{"formula": "interface of Ga0.9375In0.0625Sb with Al0.8125Ga0.1875As0.0625Sb0.9375 on a (001) Al0.625Ga0.375Sb substrate", "xc": "HSE06+SOC", "conduction band offset Ec(Al0.8125Ga0.1875As0.0625Sb0.9375) − Ec(In0.0625Ga0.9375Sb) [eV]": 0.547, "valence band offset Ev(In0.0625Ga0.9375Sb) − Ev(Al0.8125Ga0.1875As0.0625Sb0.9375) [eV]": 0.409, "calculated band gap Eg of Ga0.9375In0.0625Sb [eV]": 0.461, "calculated band gap Eg of Al0.8125Ga0.1875As0.0625Sb0.9375 [eV]": 1.416}
{"formula": "tau-MnAl", "sg": "#123", "case": "absolute temperature 600 K", "xc": "r2SCAN meta-GGA", "remark": "metallic, and in good metals electrons carry most of the heat; by PBEsol, their part is 52 W/(m K) at 300 K; the lattice part leaves out scattering by electrons, so may be too high", "κ_lat (a axis) [W/(m·K)]": 12, "b-axis lattice thermal conductivity [W/(m·K)]": 12, "lattice thermal conductivity along [001] [W/(m·K)]": 12}
{"formula": "Sc4GeSe3", "sg": "#139", "xc": "r2SCAN meta-GGA", "C_abs/V of a small sphere in water (400–700 nm) [μm²/μm³]": 17, "C_abs/V of a small sphere in water (700–1350 nm) [μm²/μm³]": 14}
{"formula": "Ag2MnInO4", "sg": "#12", "xc": "PBEsol+DMFT", "highest long-lived on-site d-electron moment in the paramagnetic (PM) phase [μB]": 3.916, "max. d-shell μ_inst [μB]": 3.990}
{"formula": "Im-3m Na(110) on Pm-3m YAg(110)", "xc": "r2SCAN+rVV10", "ideal work of separation [J m⁻²]": 0.975, "minimum distance across the interface d_min [angstrom]": 3.17, "Φ(Na) − Φ(YAg) [eV]": -0.479}
{"formula": "YAl3C3", "sg": "P63/mmc", "xc": "r2SCAN+SOC", "remark": "The undoped crystal's own electrons and holes change the coefficient by 10 μV/K or more up to 10¹⁸ per cm³ at 300 K, up to 10¹⁹ at 600 K and up to 10²⁰ at 900 K, and the second set's often at heavier doping and lower temperature too. Those values, of which some even have their sign reversed, hang on the gap, and on giving electrons and holes the same relaxation time. r2SCAN usually makes a gap too narrow. HSE06 gives these bands a gap of 0.60 eV", "300 K intrinsic carrier concentration [cm⁻³]": 1.9e+17, "600 K intrinsic carrier concentration [cm⁻³]": 4.8e+18, "900 K intrinsic carrier concentration [cm⁻³]": 2e+19}
{"formula": "AlVO4", "sg": "#12", "case": "H in an interstitial position (H_i)", "xc": "r2SCAN with HSE06 band edges", "number of unpaired spins in charge state +1": 0.00, "number of unpaired spins in charge state 0": 1}
{"formula": "orthorhombic NaClO4", "xc": "r2SCAN shifted to the HSE06 gap", "n∞": 1.55, "optical dielectric constant": 2.40, "589 nm refractive index": 1.56, "birefringence Δn at long wavelengths": 0.020, "double refraction for 589 nm light": 0.020, "Abbe number": 77, "lab value": "refractive index 1.4617 (orthorhombic, single listed value), size of the birefringence 0.012"}
{"formula": "K3Li3MgI8", "sg": "#166", "xc": "r2SCAN+rVV10", "K-site Vzz [×10²¹ V/m²]": -1.21, "K quadrupolar asymmetry parameter ηQ": 0.19, "K NQCC (absolute value) [MHz]": 1.76, "highest ν_NQR(K) [MHz]": 0.886, "Li-site Vzz [×10²¹ V/m²]": 0.008, "Li quadrupolar asymmetry parameter ηQ": 0.24}
{"formula": "SrAgZnF6", "sg": "#15", "xc": "r2SCAN shifted to the HSE06 gap", "refractive index (589 nm, 40° from c)": 1.47, "refractive index at 589 nm in a direction 42° from the a axis": 1.57, "RI at 589 nm (along b)": 1.64}
{"formula": "LiIn2CrF6", "sg": "Fm-3m", "xc": "r2SCAN+U", "volume magnetization μ0M [T]": 0.25}
{"formula": "Y4Cu2ZnAl", "sg": "R-3m", "xc": "r2SCAN meta-GGA", "incompressibility [GPa]": 69}
{"formula": "I4/m Ga2Te5(101) on P63/mmc GaSe(0001)", "xc": "r2SCAN+rVV10 with HSE06 band edges", "valence band offset Ev(Ga2Te5) − Ev(GaSe) [eV]": 0.01, "conduction band offset Ec(Ga2Te5) − Ec(GaSe) [eV]": -0.29}
{"formula": "AlSiO glass (atomic ratio Al:Si:O = 25:12.5:62.5)", "case": "C-on-Si substitution (CSi), average over sites", "xc": "HSE06 hybrid DFT", "remark": "this method failed its lab check; a learned potential made the glass; HSE06 spreads holes too much in silica", "U_eff (q = -1) [eV]": -1.92}
{"formula": "Sn2SbSe", "sg": "#99", "xc": "r2SCAN+rVV10", "centre of gravity of the occupied Sb 5p states with respect to the Fermi energy [eV]": -3.08, "Se 4p electron count per atom (filled states)": 4.5, "centre of gravity of the occupied Se 4p states with respect to the Fermi energy [eV]": -3.60}
{"formula": "Dy2O2(SO4)", "sg": "#15", "case": "(310) surface, terminated by O over 4 O", "xc": "r2SCAN meta-GGA", "remark": "4f levels left out", "filled surface-state position with respect to the VB maximum [eV]": 0.39, "energy separation of unfilled surface states below the conduction-band bottom [eV]": 0.29, "isotropic surface stress f (tensile positive) [N/m]": 2.1}
{"formula": "Ag5(AsO4)Se", "sg": "#129", "xc": "r2SCAN meta-GGA", "energy above the hull (EAH) [meV atom⁻¹]": 0.0, "crystal binding energy relative to isolated atoms [eV per atom]": 3.45, "calculated density [g/cm^3]": 7.00}
{"formula": "Co5Pt4", "sg": "#139", "xc": "r2SCAN meta-GGA", "volume magnetization μ0M [T]": 1.15, "electron spin polarisation at εF [%]": -69}
{"formula": "BaAg2RuF8", "sg": "P2/m", "xc": "r2SCAN and HSE06", "static dielectric constant κ": 8}
{"formula": "La3Pt2Cu2Ge4", "sg": "Immm", "xc": "r2SCAN meta-GGA", "interband ε2 at 0.5 eV": 68, "interband ε2 at 0.75 eV": 36, "interband ε2 at 1 eV": 22, "interband ε2 at 1.25 eV": 19, "interband ε2 at 1.5 eV": 17, "interband ε2 at 2 eV": 12}
{"formula": "C14H24FeKN8", "sg": "#87", "xc": "r2SCAN+rVV10", "average volume per atom [Å³/atom]": 9, "lab value": "volume 9.90 Å³/atom (298 K, diffraction)"}
{"formula": "MnPtZn2", "sg": "#59", "xc": "r2SCAN meta-GGA", "shear modulus [GPa]": 55.6, "E-modulus [GPa]": 147, "Poisson's ratio σ": 0.33, "calculated density [g/cm^3]": 11.1, "bulk modulus of elasticity [GPa]": 140, "A^U": 0.46}
{"formula": "LiErP4O12", "sg": "#15", "case": "absolute temperature 300 K", "xc": "r2SCAN meta-GGA", "κ_lat (a axis) [W/(m·K)]": 2.9, "b-axis lattice thermal conductivity [W/(m·K)]": 2.4, "lattice thermal conductivity along [001] [W/(m·K)]": 2.4}
{"formula": "Y4C7", "sg": "#14", "case": "vacancy on the C sublattice (VC), 4e site (0.21, 0.12, 0.95)", "xc": "r2SCAN with HSE06 band edges", "remark": "further charges may be stable", "PL FWHM (300 K, electron capture, initial charge +3) [eV]": 0.32}